DFT-PBEsol gives Y₃CuSnSe₇ (No. 173) a calculated smallest direct gap of 1.093 eV. SG4 gives Rb₂AuI (No. 166) a calculated smallest direct gap of 3.051 eV. DFT-r2SCAN gives a (001)-oriented GeSi₂ surface (No. 53) (8.3 Å layer with hydrogen surface passivation) a calculated smallest direct gap of 1.459 eV. DFT-r2SCAN predicts that AgHgSbSe₂ (No. 11) (remark: doubtful: it relaxed to a cell whose proportions differ from the given one's by over 8%) has a calculated smallest direct gap of 0.563 eV. DFT-HSE06 gives indium monosulfide (InS) (No. 58) (remark: doubtful: the result may owe much to the strain of another method's geometry) a calculated smallest direct gap of 2.541 eV. When it is measured, the smallest direct gap is 2.44 eV (single crystal, 300 K, optical measurements). DFT-HSE06 predicts that RaAs₂O₆ (No. 162) (under uniaxial strain of +2.4% in the [11̄00] direction) has a calculated smallest direct gap of 5.296 eV, an energy relative to the unstrained cell of 4.824 meV/atom and a uniaxial stress, positive in tension of 4.741 GPa. DFT-HSE06 gives RbKLi2Te2 (P4mm) a calculated smallest direct gap of 3.162 eV. DD-PBE0+SOC gives brownmillerite barium indate ((001) biaxial strain, ε = +2%) a calculated smallest direct gap of 2.666 eV. In experiments on Ba2In2O5 (Ima2), the optical gap is 2.94 eV (at an unstated temperature, by diffuse reflectance spectroscopy, on a polycrystal). DFT-HSE06 predicts that scheelite-type LuVO4 (I41/a) has a calculated smallest direct gap of 4.135 eV. As measured, LuVO4 (I41/amd) has a band gap of 3.8 eV (single crystal). HISS gives Ag2CdSnSTe3 (Cc) a calculated smallest direct gap of 0.997 eV. DFT-HSE06 gives Hg3Cd5S5Se3 (P3m1) a calculated smallest direct gap of 0.774 eV. DFT-HSE06 gives In₂Ga₂AsP₂Sb (No. 3) ((100)-plane biaxial strain: +2%, cell clamped out of plane) a calculated smallest direct gap of 0.389 eV. HISS+SOC predicts that zirconium germanate (ZrGeO₄) (No. 31) (with the lattice vectors of TiGeO₄) has a calculated smallest direct gap of 5.499 eV. DFT (LDA) gives scandium aluminate (ScAlO₃) (No. 26) a calculated smallest direct gap of 3.728 eV. DFT (LDA) gives GaAl₂BP₄ (No. 25) a calculated smallest direct gap of 0.866 eV. WC predicts that YAgSe₂ (No. 166) (with the lattice vectors of ScAgSe₂) has a calculated smallest direct gap of 1.726 eV. HISS+SOC gives a (100)-oriented SnGeTe₂ surface (No. 43) (19.4-Å-thick slab) a calculated smallest direct gap of 0.569 eV. DFT-HSE06 predicts that MgCu2SiSe4 (Pmn21) (+1.2% uniaxial strain along [010]) has a calculated smallest direct gap of 2.104 eV. DFT-r2SCAN predicts that Tl2ZnF4 (I4/mmm) has a calculated smallest direct gap of 4.040 eV. N12-SX predicts that Cu₂GaAsSe₄ (No. 121) has a calculated smallest direct gap of 1.086 eV. DD-r2SCANH predicts that SiSSe (Ima2) (at 4 GPa) has a calculated smallest direct gap of 3.926 eV. DFT-HSE06 predicts that wurtz-kesterite Ag₂ZnSiS₄ (under uniaxial strain of +1% in the [001] direction) has a calculated smallest direct gap of 3.066 eV, a hole mass (harmonic mean over directions) of 0.876 m_e, an energy relative to the unstrained cell of 0.325 meV/atom and a uniaxial stress, positive in tension of 0.557 GPa. Measurements on unstrained Ag2ZnSiS4 (Pc) find an optical gap of 3.28 eV. DFT-HSE06 gives Na₂InGaSe₄ (No. 82) (under an applied pressure of 1.5 GPa) a calculated smallest direct gap of 2.627 eV. DFT-r2SCAN predicts that LiAl2TaO6 (Pnnm) has a calculated smallest direct gap of 4.409 eV.